When RuSe₂ (Pnnm) is calculated with LDA, the volume is 18 Å³/atom. When RuSe2 (Pa-3) is measured, the volume is 17.41 Å³/atom (diffraction).
We ran PBE on ordered In₀.₅Al₀.₅P (P-4m2) and found that its volume is 23 Å³/atom.
When HgZnSeTe (Pmm2) is calculated with PBEsol, the volume is 28 Å³/atom.
We ran PBE on Sc₃Pt₅ (P6₃/mmc) and found that its volume is 17 Å³/atom.
We ran r²SCAN on CaCO₃ (R32) and found that its volume is 12 Å³/atom. As measured, CaCO3 (R-3c) has a volume of 12.20 Å³/atom (diffraction).
We ran PET-OMAD-S (machine-learned potential) on Na2IBr (P4/mmm) and found that its volume is 30 Å³/atom.
When SrBNCl₂ (R3m) (spin-paired calculation) is calculated with r2SCAN+rVV10, the volume is 22 Å³/atom.
We ran r²SCAN on LaInH (P4/mmm) and found that its volume is 20 Å³/atom.
We ran r²SCAN on LaBiHI₂ (P-3m1) and found that its volume is 34 Å³/atom.
When alpha-GeTe (R3m) (4 GPa) is calculated with SCAN, the volume is 24 Å³/atom. In experiments on GeTe (Fm-3m) at ambient pressure, the volume is 27.16 Å³/atom (diffraction).
We ran r2SCAN+rVV10 on TaSF₃ (Immm) and found that its volume is 17 Å³/atom.
We ran PBE on BaPd₂Si₂ (I4/mmm) and found that its volume is 22 Å³/atom.
When RbTaF₆ (Fm-3m) is calculated with r²SCAN, the volume is 26 Å³/atom.
When Mn5Sn3 (P63/mcm) is calculated with PET-OMat-S (machine-learned potential), the volume is 17 Å³/atom.
When GeNCl (P3m1) is calculated with rev-vdW-DF2, the volume is 17 Å³/atom.
We ran GFN1-xTB (tight binding) on wurtzite GaN (P63mc) (+1.5% biaxial strain in the (0001) plane) and found that its volume is 13 Å³/atom. As measured, unstrained GaN (P63mc) has a volume of 11.52 Å³/atom (diffraction).
When Pt₂Sn₃ (P6₃/mmc) is calculated with r²SCAN, the volume is 22 Å³/atom. When it is measured, the volume is 21.08 Å³/atom (diffraction).
We ran SCC-DFTB (tight binding) on beta-tin Si and found that its volume is 17 Å³/atom. In the lab, Si (Fd-3m) shows a volume of 20.02 Å³/atom (300 K, diffraction).
When Ca₃Tl (Fm-3m) is calculated with r²SCAN, the volume is 33 Å³/atom.
We ran r²SCAN on fcc Ag and found that its volume is 17 Å³/atom. Experiment gives it a volume of 16.87 Å³/atom (diffraction).
We ran RPBE on Mg2Si (Fm-3m) (+3% uniaxial strain along [111]) and found that its volume is 22 Å³/atom. Measurements on unstrained Mg2Si (Fm-3m) find a volume of 21.34 Å³/atom (diffraction).
We ran PET-MAD-S 1.6 (machine-learned potential) on cubic Rb₂Se (-1.2% (001) biaxial strain) and found that its volume is 43 Å³/atom. As measured, unstrained Rb2Se (Fm-3m) has a volume of 42.97 Å³/atom (diffraction).
We ran r²SCAN on Ni9Bi (I4/mmm) and found that its volume is 13 Å³/atom.
We ran r2SCAN+rVV10 on (NH4)2ReI6 (Fm-3m) and found that its volume is 21 Å³/atom. Measurements on (NH4)2ReI6 (P4/mnc) find a volume of 20.53 Å³/atom (diffraction).
We ran revPBE on B2 RuAl (Pm-3m) and found that its volume is 14 Å³/atom. As measured, RuAl (Pm-3m) has a volume of 13.39 Å³/atom (diffraction).
When HfTiN2Cl2 (P2/c) is calculated with r2SCAN+rVV10, the volume is 18 Å³/atom.
When face-centered cubic Li is calculated with MACE-MPA-0 (machine-learned potential), the volume is 20 Å³/atom. As measured, Li (Fm-3m) has a volume of 21.35 Å³/atom (diffraction).
When ScZr3Cd4 (I4/mmm) is calculated with r²SCAN, the volume is 22 Å³/atom.
We ran r2SCAN+D4 on C2NS2Cl3 (P21/m) and found that its volume is 21 Å³/atom. In experiments on C2NS2Cl3 (P212121), the volume is 20.87 Å³/atom (193 K, diffraction).
We ran PBEsol on PbPdO₃ (Fd-3m) and found that its volume is 13 Å³/atom.
We ran PET-OMAD-S (machine-learned potential) on D022 TiAl₃ and found that its volume is 16 Å³/atom.
When Sc3AlN (Pm-3m) is calculated with r²SCAN, the volume is 17 Å³/atom.